Simulation summary

Q: What does r²SCAN shifted to the HSE06 gap give for CuScGeSe3 in Cmcm?
A: The calculated offset of the absorption onset above the band gap is 0.88 eV, the absorption threshold for vertical transitions at α = 10 μm⁻¹ is 2.10 eV, the direct-transition absorption coefficient α(589 nm) is 10 per μm and the η_max of an ideal 0.5 μm thick solar cell (direct transitions only) is 11.4 %.

Q: What does DFT (r2SCAN) give for Ge3O4 in Pbam?
A: The B/G is 2.27, the P-wave velocity VP is 4.87 km/s, the transverse sound velocity is 2.56 km/s, the mean sound speed is 2.87 km/s, the Debye characteristic temperature is 364 K and the minimum lattice contribution to the thermal conductivity is 1.0 W m⁻¹ K⁻¹.

Task: estimate the DFT (r2SCAN) result for TaRh3Ga2 in P4/mmm (remark: metallic, and in good metals electrons carry most of the heat).
Answer: B/G 2.21, P-wave velocity VP 5.51 km/s, transverse sound velocity 2.93 km/s, mean sound speed 3.27 km/s, Debye characteristic temperature 403 K and minimum lattice contribution to the thermal conductivity 1.1 W m⁻¹ K⁻¹

Task: estimate the DFT (r2SCAN) result for Sr2RhPdH6 in I4/mmm.
Answer: solar absorptivity of the opaque material 41 %, T_vis of a 10 nm film 66 %, width of the photon-energy range with hyperbolic dispersion 0.18 eV and mean imaginary dielectric constant ε₂ due to interband transitions at wavelengths of 800 to 2500 nm 17

Task: estimate the r²SCAN+D3(BJ) result for YSiTe3 in P-31m.
Answer: formation energy -0.91 eV atom⁻¹

Task: estimate the DFT (r2SCAN) result for NbVRu in P4/nmm.
Answer: interband part of Im ε(ω) at a photon energy of 0.5 eV 95, interband part of Im ε(ω) at a photon energy of 0.75 eV 58, interband part of Im ε(ω) at a photon energy of 1 eV 49, interband part of Im ε(ω) at a photon energy of 1.25 eV 39, interband part of Im ε(ω) at a photon energy of 1.5 eV 32 and interband part of Im ε(ω) at a photon energy of 2 eV 31

Task: estimate the r²SCAN+rVV10 result for Cs2AgSbSe4 in Fddd.
Answer: K0 14 GPa

Task: estimate the MS2 result for Rb2PdH2 in I4/mmm.
Answer: volume per atom 23.8 A^3/atom

Q: What does vdW-DF2 give for CuCrO2 in R-3m?
A: The C33 is 388 GPa, the C44 is 33.7 GPa and the C66 is 66.2 GPa.
Measurements on it find a C33 of 470 GPa (experimental value quoted from Aktas et al.).

Task: estimate the DFT (r2SCAN) result for CaCu2ZnGa in Imm2.
Answer: electric field gradient Vzz at Ca 0.54 ×10²¹ V/m², Ca quadrupolar asymmetry parameter ηQ 0.49, magnitude of CQ(Ca) 0.535 MHz, highest nuclear quadrupole resonance frequency of calcium 0.112 MHz, electric field gradient Vzz at Zn 1.13 ×10²¹ V/m² and Zn quadrupolar asymmetry parameter ηQ 0.34

Q: What does DFT (r2SCAN) give for Ba2InAlO5 in Imma?
A: The calculated VBM–CBM gap is 2.44 eV.

Task: estimate the DFT (r2SCAN) result for Cu2SnS3 in Cmc2_1.
Answer: K0 74 GPa

Task: estimate the r²SCAN+U result for NaLiFe(PO4)F in Pnma.
Answer: magnetization M 0.00 μB/atom

Q: What does AM05 give for the (110) surface plane of cubic Rb3Bi (9.5 Å thick film)?
A: The surface energy γ is 0.29 J/m^2.

Q: What does HSE06+SOC give for electrons in CsC2N5 in C2/c?
A: The S at carrier concentration 1e+18 cm⁻³ and T = 600 K is -750 uV/K, the S at carrier concentration 1e+19 cm⁻³ and T = 600 K is -552 uV/K, the S at carrier concentration 1e+20 cm⁻³ and T = 600 K is -354 uV/K and the S at carrier concentration 1e+21 cm⁻³ and T = 600 K is -156 uV/K.

Task: estimate the DFT (r2SCAN) result for BaLa2PdO5 in P4/mbm.
Answer: electron effective mass for density of states calculations 26 m_e, NC (300 K) 3.4e+21 per cm³, energy of the next conduction band above the lowest one 0.00 eV, hole effective mass 3.3 m_e, valence-band density-of-states effective mass 6.8 m_e and effective valence band density of states (300 K) 4.4e+20 per cm³

Q: What does QSGW give for Sc2SSeH2 in P-3m1?
A: The calculated minimum vertical band gap is 2.229 eV.

Task: estimate the r²SCAN+U result for Sr2BiPuO6 in C2/m.
Answer: Bi 6s PDOS per atom integrated over occupied states 1.8, mean energy of the filled bismuth 6s states measured from the valence band edge -8.29 eV, Bi 6p PDOS per atom integrated over occupied states 1.3, mean energy of the filled bismuth 6p states measured from the valence band edge -4.17 eV, Pu 6d PDOS per atom integrated over occupied states 1.6 and mean energy of the filled plutonium 6d states measured from the valence band edge -3.53 eV

Q: What does r²SCAN with HSE06 band edges give for Sc-site Mg (MgSc) in YSc3O6 in P2_1/m (lattice site 2e (0.45, 0.25, 0.33), growth environment where the defect forms most readily)?
A: The E_form at the VBM (q = +1) is 1.09 eV, the E_form at the VBM (q = 0) is 1.40 eV and the E_form at the VBM (q = -1) is 2.04 eV.

Q: What does r²SCAN+rVV10 give for Hg2PuCl8 in P-1?
A: The convex hull distance ΔE_hull is 48 meV per atom, the cohesion energy is 2.82 eV atom⁻¹, the mass per unit volume is 5.11 g/cm^3 and the energy of formation including the spin-orbit interaction is -1.395 eV atom⁻¹.

Task: estimate the DFT (r2SCAN) result for the (10-1) surface plane of Ti4V3 in P2_1/m.
Answer: surface energy γ 2.15 J/m^2

Q: What does DFT (r2SCAN) give for BaMg2IrGe in P4/mmm?
A: The Ge 4p PDOS per atom integrated over occupied states is 3.5 and the normalized first moment of the occupied Ge 4p projected density of states about EF is -3.20 eV.

Q: What does DFT (r2SCAN) give for LaMg10Zn2 in Fmmm?
A: The ε1 at 633 nm is -23 and the imaginary part of the dielectric constant at a wavelength of 633 nm is 22.

Q: What does DFT (r2SCAN) give for BaZnO2 in P3_121 (remark: signs depend on the cell's orientation)?
A: The e11 component of the piezoelectric stress tensor is 0.73 C/m² and the e14 component of the piezoelectric stress tensor is 0.13 C/m².